* LiTaB4 in No. 191: isotropic Eliashberg theory in PBEsol superconducting temperature by isotropic Eliashberg theory 0.0 K
* Cs2HgS2 in No. 72: r²SCAN+rVV10 formation energy -1.01 eV/atom
* KBa(CO3)F in No. 187: r²SCAN+rVV10 net magnetic moment 0.00 μB/atom
* Ru11Pt in No. 25, +1.5% uniaxial strain along [100], other dimensions held: GFN1-xTB (tight binding) energy relative to the unstrained cell 4.179 meV/atom, uniaxial stress, positive in tension 5.232 GPa
* MgAuGa2 in No. 194: r²SCAN net magnetic moment 0.00 μB/atom
* paraelectric SbSI: optB86b-vdW formation energy -0.36 eV/atom; vs lab value: SbSI (phase not stated): formation enthalpy -25.4 kcal/mol, or -0.367 eV/atom (vapour pressure measurement)
* KNb2O5 in I41/amd, wavelength: 633, thickness: 10: PBEsol least plasma energy over polarisations 0.87 eV, ratio of the second-greatest to the greatest of the three principal plasma energies 1, width of the clear window above the lowest plasmon 0.08 eV, reflectance at 633 nm 24 %, plasmonic quality −ε1/ε2 at 633 nm 0.00, lightness L* 42
* HgPtS2 in No. 14: a calculation of effective masses (r²SCAN on HSE06's structure, without spin-orbit coupling) mean hole mass 1.27 mₑ, density-of-states mass of the electrons 1.58 mₑ, electron mass in the lightest direction 0.27 mₑ, electron mass in the heaviest direction 1.43 mₑ, electrons' distance to the next band at their edge 1.14 eV, density-of-states mass of the holes 3.06 mₑ
* ZrNH in F-43m: r²SCAN density 5.62 g/cm³, energy above competing phases -4 meV/atom, cohesive energy 5.57 eV/atom
* BiRhO3 in No. 160: r²SCAN net magnetic moment 0.00 μB/atom
* wurtzite BeO in P63mc: LDA hole mass (harmonic mean over directions) 1.042 m_e
* VWCN in No. 156: MACE-MPA-0 (machine-learned potential) elastic constant C44 104.5 GPa, Poisson's ratio (Hill average) 0.325, longitudinal speed of sound in a polycrystal 6.824 km/s, transverse speed of sound in a polycrystal 3.477 km/s, elastic Debye temperature 545.6 K
* half-Heusler TiNiSn: PBEsol volume 16.9 Å³/atom; vs lab value: volume 17.47 Å³/atom (diffraction)
* PtCu3 in Pm-3m, at 3 GPa: PBEsol lattice constant a 3.652 Å, density 13.15 g/cm³, mean distance to the nearest neighbour 2.582 Å, shortest distance from Pt to its first shell of neighbours 2.582 Å, longest distance from Pt to its first shell of neighbours 2.582 Å, change in volume -1.440 %; vs lab value: PtCu3 (cP4, Pm-3m) at ambient pressure: a = 3.68 Å
* CsGdPt6Be2 in No. 191: r²SCAN shear modulus 27 GPa, Young's modulus 68 GPa
* SnGe2Te3 in No. 156: r²SCAN+rVV10 (remark: without LO-TO splitting) highest zone-center phonon frequency 173 cm-1
* Ba3MgPa2O9 in No. 164: TASK theoretical excess of the least direct gap over the band gap in TASK 0.08 eV
* stishovite (SiO2) in No. 136: PBE volume 8.0 Å³/atom; vs lab value: volume 7.77 Å³/atom (300 K, diffraction)
* NbNiB in No. 63: HSE06 theoretical band gap 0.00 eV
* Sr2ScTaO6 in No. 225: PBE formation energy -3.18 eV/atom
* LiLuIn in P63/mmc: r²SCAN formation energy -0.37 eV/atom
* Li2Mg4S5 in No. 164: r²SCAN net magnetic moment 0.00 μB/atom
* OsSbS in No. 14: HSE06 theoretical band gap 1.91 eV; vs lab value: band gap 1.2 eV (thermal gap, from data above 700 K, resistivity vs temperature)
* MgHgPO4 in P1: HSE06 theoretical band gap 4.18 eV
* U7N6Te4 in No. 139: PBE largest atomic moment 2.99 μB, magnetisation 0.54 T, size of the spin polarisation at Fermi level 98 %, lead of parallel spins over the best other order 23 meV per magnetic atom
* Ag2PdF4 in No. 123: HSE06 theoretical band gap 2.41 eV
* CaLaTeI3 in No. 11: r²SCAN+rVV10 net magnetic moment 0.00 μB/atom
* A15 Mo3Al in No. 223: r²SCAN net magnetic moment 0.00 μB/atom
* Eu2HF4 in No. 166: r²SCAN theoretical least direct gap 0.20 eV
* WI4F2 in No. 139, no spin: rev-vdW-DF2 density 5.20 g/cm³, states at Fermi level 0.319 per eV per atom
* ZrTc2 in No. 227, wavelength: 633, thickness: 10: PBEsol, for the best-conducting or the mean polarisation energy of the lowest plasmon for the best-conducting or the mean polarisation 10.61 eV
* CsRuAs in P4/nmm: PBE formation energy -0.36 eV/atom